C₅H₄MnN₂O₅ in #4 by HSE06 => theoretical band gap 3.51 eV
As1 Cl2 Li5 Se4 in #38 by HSE06 => theoretical band gap 1.93 eV
Rb3 Se6 U2 Y1 in #12 by HSE06 => theoretical band gap 1.26 eV
Pb₃O₄ (red lead) in #55 by GW (G0W0@r²SCAN) => theoretical band gap 2.22 eV [measured: Pb3O4 (red lead, P42/mbc): band gap = 2.14 eV]
KCaCl₃ (potassium calcium chloride) in #63 by HSE06 => theoretical band gap 6.87 eV
C₁₆H₁₀ClN₃O₂Zn in #11 by r²SCAN+rVV10 => theoretical band gap 2.69 eV
GaB3N2P2, sheet by GW (G0W0@r²SCAN) => theoretical band gap 3.30 eV
Al3 In1 N2 P2 in #156, using the GaAl₃N₂P₂ cell parameters by HSE06 => theoretical band gap 0.45 eV
Mo1 N3 Y1 in #11 by HSE06 => theoretical band gap 1.82 eV
Tl7AgTi8W8O40F8 in Cm by r²SCANh => theoretical band gap 3.96 eV
Co5Al in P-62m, +2% biaxial strain in the (0001) plane, other dimensions held by LDA => theoretical band gap 0.00 eV
Ag₂IF·H₂O in #4 by r²SCAN+rVV10 => theoretical band gap 1.48 eV
Cu1 K1 Pt1 Se5 in #11 by HSE06 => theoretical band gap 1.88 eV
O6 Rh1 Sr3 Yb1 in #167 by HSE06 => theoretical band gap 3.63 eV
Cu2 Nb1 O8 Sr2 Y1 in #123 by HSE06 => theoretical band gap 2.23 eV
beta-tridymite silica, +1.2% [11̄00]/[0001] shear strain by PBEsol => theoretical band gap 5.43 eV [measured: unstrained SiO2 (amorphous): band gap = 8.9 eV (approximate)]
B6 Mn23 in #225 by r²SCAN => theoretical band gap 0.00 eV
Ba1 Mg1 Se3 Sr1 in #62 by HSE06 => theoretical band gap 3.03 eV
Rh1 Ta5 in #65 by HSE06 => theoretical band gap 0.00 eV
VAsO5 in P1 by r²SCAN => theoretical band gap 1.88 eV
Ge1 Hf1 in #194 by r²SCAN => theoretical band gap 0.00 eV [measured: Ge1 Hf1 (Pnma): band gap = 0 eV (metallic, no gap)]
Al1 K1 S1 Se1 in #5 by HSE06 => theoretical band gap 3.94 eV
Tl5Br4I in C2/m, -1.5% biaxial strain in the (001) plane by GW (G0W0@PBEsol) => theoretical band gap 2.83 eV
BaSn3O4 in P-62c by HSE06 => theoretical band gap 2.57 eV
La4 Pb1 Se3 in #139 by HSE06 => theoretical band gap 0.00 eV
Y0.875Ca0.125TiO3 in Pnma, random alloy by HSE06 => theoretical band gap 1.50 eV
F8 Os1 Rb1 in #129 by HSE06 => theoretical band gap 2.89 eV
Ca1 Cu2 F12 in #115 by HSE06 => theoretical band gap 2.07 eV
InN (indium nitride) in #160 by HSE06 => theoretical band gap 0.55 eV [measured: InN (P63mc): band gap = 0.7 eV (photoluminescence)]
Ag2 Cd1 Ge1 S3 Te1 in #1 by r²SCAN => theoretical band gap 1.02 eV
Mg2 O4 Pd1 in #65 by CAM-B3LYP => theoretical band gap 6.58 eV
anti-La2O3-type magnesium nitride by HSE12s => theoretical band gap 2.98 eV [measured: Mg3N2 (Ia-3): band gap = 2.8 eV]